{"formula": "ScNi2InN", "sg": "P4/mmm", "xc": "r2SCAN", "density [g/cm³]": 7.115, "mean distance to the nearest neighbour [Å]": 2.199, "lattice constant a [Å]": 4.036, "lattice constant c [Å]": 4.173, "mean distance from the Ni site to its 2 nearest neighbours [Å]": 2.018}
{"formula": "Ba5Au3", "sg": "P6_3/mcm", "xc": "r2SCAN", "states at the Fermi level per eV per atom of its element (Ba 5d)": 1.00, "states at the Fermi level per eV per atom of its element (Au 5d)": 0.035}
{"formula": "Ni4(PO4)3", "sg": "I-42d", "xc": "r2SCAN+U", "states at the Fermi level [per eV per atom]": 0.36}
{"formula": "K on AlGaN2(000-1)", "xc": "r2SCAN", "interface energy [J/m²]": 1.76}
{"formula": "Ag2MgS2", "sg": "P21/c", "xc": "PET-OMAD-S (machine-learned potential)", "shear modulus (Hill average) [GPa]": 12.45, "Young's modulus (Hill average) [GPa]": 35.13, "Poisson's ratio (Hill average)": 0.410, "longitudinal speed of sound in a polycrystal [km/s]": 3.937, "transverse speed of sound in a polycrystal [km/s]": 1.536, "elastic Debye temperature [K]": 193.8}
{"formula": "cubic indium oxide", "lab value": "volume = 12.94 Å³/atom (diffraction)", "xc": "PBEsol", "volume [Å³ per atom]": 13}
{"formula": "CsTlZrF6", "sg": "P312", "xc": "r2SCAN", "theoretical band gap [eV]": 5.5}
{"formula": "Ta2Co2Rh", "sg": "P4/mbm", "xc": "r2SCAN", "mean spins with what they induce (Co) [μB]": 0.35}
{"formula": "CuCrO2(1-102) on top of PrOCl(001)", "xc": "r2SCAN+rVV10 with HSE06 band edges", "remark": "4f levels left out", "valence offset (film less substrate) [eV]": 2.39, "conduction offset (film less substrate) [eV]": -0.24}
{"formula": "TiNi3Al2", "sg": "P-3m1", "xc": "r2SCAN", "field gradient Vzz (Ti) [×10²¹ V/m²]": 0.70, "field gradient's asymmetry (Ti)": 0.00, "quadrupole coupling size (Ti) [MHz]": 4.20, "highest NQR line (Ti) [MHz]": 0.901}
{"formula": "magnesium heptaboride", "sg": "Imma", "xc": "r2SCAN", "highest phonon frequency [cm-1]": 1035, "mean phonon frequency [cm-1]": 643, "Debye temperature of the mean phonon frequency [K]": 1234, "widest phonon gap [cm-1]": 0, "zero point energy [meV/atom]": 119.6, "isochoric specific heat at 298 K [J/(g K)]": 0.979}
{"formula": "wolframite-type magnesium tungstate", "sg": "P2/c", "case": "substitutional C impurity at the O site (CO), site 4g at 0.28 0.39 0.06", "xc": "r2SCAN with HSE06 band edges", "remark": "further charges may be stable", "zero phonon line (hole capture at charge +3) [eV]": 2.43, "relaxation energy (hole capture at charge +3) [eV]": 0.94, "mean phonon energy (hole capture at charge +3) [meV]": 89, "lower bound on the Huang Rhys factor (hole capture at charge +3)": 10.6, "emission peak if radiative (hole capture at charge +3) [eV]": 1.49}
{"formula": "NaBaIrH6", "sg": "F-43m", "case": "conduction-band electrons", "xc": "HSE06 + spin-orbit coupling", "highest power factor over relaxation time (300 K) [×10¹⁰ W/(m K² s)]": 10, "highest power factor over relaxation time (600 K) [×10¹⁰ W/(m K² s)]": 28, "highest power factor over relaxation time (900 K) [×10¹⁰ W/(m K² s)]": 47}
{"formula": "HgIn2HfBr6", "sg": "P1", "xc": "r2SCAN+rVV10", "energy above hull [meV/atom]": 43, "cohesive energy [eV/atom]": 3.24, "density [g/cm³]": 5.78, "formation energy with spin-orbit coupling [eV/atom]": -1.063}
{"formula": "Bi2CuSbO6", "sg": "P21/c", "xc": "r2SCAN", "bulk modulus [GPa]": 76}
{"formula": "Ni3AlGe", "sg": "P-1", "xc": "r2SCAN", "quadrupole coupling size (Ge) [MHz]": 20.1, "highest NQR line (Ge) [MHz]": 3.09}